DFT results

Pd$_{3}$CuSe$_{6}$ in R3, nickel incorporated on the palladium sublattice (site 1 of 3), 1 of 12 replaced by optB86b-vdW => mean density of states in a window of roughly ±0.4 eV centred on E$_{F}$ 0.462 states/eV per atom
Nb$_{4}$Au$_{3}$ in P6/mmm by HSE => mean density of states in a window of roughly ±0.2 eV centred on E$_{F}$ 0.811 states/eV per atom, VRH shear modulus G 65.50 GPa, Hill-averaged Young's modulus 176.3 GPa, C11 275.1 GPa, C12 188.4 GPa, C13 116.9 GPa
Yb$_{3}$Ni in Pnma by r²SCAN => Drude plasma frequency 1.61 eV, RMS Fermi velocity 1.79 ×10⁵ m/s, ρ$_{0}$ × λ 36.6 ×10⁻¹⁶ Ω m², minimum plasma frequency 1.32 eV, maximum plasma energy ħω_p 1.84 eV, resistivity–mean free path product along the best axis 29.9 ×10⁻¹⁶ Ω m²
InAlS$_{3}$ in Cmc2$_{1}$ by r²SCAN and r²SCAN+rVV10 => high-frequency dielectric constant ε$_{∞}$ 5.99, ionic permittivity 5.28, index of refraction (n) 2.45, optical birefringence 0.407, reflectance R (hν < E$_{g}$) 0.176, electronic dipole polarizability 15.6 Å³ per formula unit
Li$_{2}$CaSnBr$_{6}$ in R3 by HSE => calculated direct gap E$_{g}$^dir 4.06 eV, calculated band gap with SOC 3.93 eV, calculated SOC-corrected minimum direct gap 3.98 eV
Ba$_{2}$NiPtO$_{6}$ in P2$_{1}$/m by r²SCAN+U => Wulff-shape surface energy Σγ_hkl A$_{hkl}$/ΣA_hkl 0.78 J/m², percentage area of the main crystallographic form in the equilibrium habit 48 %, flatness of the equilibrium crystal shape 1.01, elongation of the crystal's equilibrium form 2.8, sphericity Ψ of the equilibrium particle shape 0.81, E$_{form}$ (5 nm NP) -1.741 eV per atom
cubic Laves phase HfCo$_{2}$ by GGA-PBE => volume 13.6 Å³/atom; vs measured: volume 13.68 Å³/atom (diffraction)
La$_{2}$Nd$_{2}$O$_{4}$Se$_{3}$ in Amm2 by r²SCAN shifted to the HSE06 gap (remark: 4f levels left out) => calculated excess of the optical onset over the energy gap 0.13 eV, threshold energy for direct absorption of 10 per micrometer 2.40 eV, direct absorption coefficient at 589 nm 0.00 per μm, ideal solar conversion efficiency of a 0.5 micron thick PV cell without phonon-assisted absorption 15.6 %
KNbO3 in Amm2, electrons by r²SCAN + spin-orbit coupling => maximum power factor per unit relaxation time (PF/τ) for Seebeck magnitudes ≥ 100 μV/K at room temperature 3.7 ×10¹⁰ W/(m K² s)
Ca$_{3}$Au$_{3}$In in Pnma by r²SCAN => mean Ca Bader volume 14.5 Å3, mean Au Bader volume 33.2 Å3, mean In Bader volume 27.7 Å3
HfMnPt$_{6}$ in P4/mmm by r²SCAN => asymmetry parameter of the electric field gradient at Hf 0.00, EFG tensor eigenvalue V$_{zz}$ for Mn 0.48 ×10²¹ V/m², asymmetry parameter of the electric field gradient at Mn 0.00
Tl$_{3}$IBr$_{4}$ in Pmmn by r²SCAN+rVV10 => volume 41.8 Å³/atom
C$_{22}$H$_{16}$Cd$_{2}$N$_{6}$O$_{8}$ in P$\bar{1}$ by r²SCAN+rVV10 => Pugh's ratio B/G 2.07, longitudinal elastic wave velocity (v$_{l}$) 4.10 km/s, transverse wave speed c$_{T}$ 2.22 km/s, mean acoustic wave velocity 2.48 km/s, T$_{D}$ 339 K, κ$_{min}$ 1.0 W/mK
YZrFe$_{4}$ in F$\bar{4}$3m by r²SCAN => imaginary part of the interband dielectric function at 3 eV 16, imaginary part of the interband dielectric function at 5 eV 7.3
Y$_{4}$HfIn$_{5}$ in P4/mmm by r²SCAN => ρλ along the worst axis 41.0 ×10⁻¹⁶ Ω m²
BaSrGe in F$\bar{4}$3m by r²SCAN => calculated lowest direct bandgap 0.357 eV
spinel ZnGa$_{2}$O$_{4}$ in Fd$\bar{3}$m by r²SCANh => volume 10.2 Å³/atom
SnGeS$_{3}$ in P2$_{1}$/c, p-type transport by r²SCAN + spin-orbit coupling => Seebeck coefficient α for a doping density of 1e+18/cm³ at 600 K 566 μV K⁻¹, Seebeck coefficient α for a doping density of 1e+19/cm³ at 600 K 369 μV K⁻¹, Seebeck coefficient α for a doping density of 1e+20/cm³ at 600 K 185 μV K⁻¹, Seebeck coefficient α for a doping density of 1e+21/cm³ at 600 K 75 μV K⁻¹
CuAlF4 in P-43m by mBJ => conduction-band effective mass 0.68 m₀
ZrAg$_{5}$ in Cmmm by AM05 (remark: doubtful: it includes the strain energy of another functional's geometry) => formation energy per atom 0.05 eV per atom
ordered Mg$_{0.25}$Cd$_{0.25}$Zn$_{0.5}$Se$_{0.5}$S$_{0.5}$ in C2, -2.25% equibiaxial strain in (001), other strain components zero by r²SCAN => strain energy per atom 10.75 meV/atom, mean in-plane stress σ$_{∥}$ (positive = tensile) -3.437 GPa
MnS6Br2 in C2/m by r²SCAN+rVV10 => distance to the convex hull 46 meV/atom, cohesive energy 3.13 eV per atom, crystallographic density D$_{x}$ 3.14 g/cm³
Sr2MgIn in P4/mmm by r²SCAN => hyperbolic window width 0.00 eV, average interband ε₂ between 800 and 2500 nm 33
hexagonal palladium silicide (11$\bar{2}$1) on rhombohedral strontium orthovanadate (0001) by r²SCAN+rVV10 with HSE06 band edges (remark: this method failed a lab check: a barrier's change between two metals on one substrate) => n-type SBH 1.44 eV, p-type SBH 3.80 eV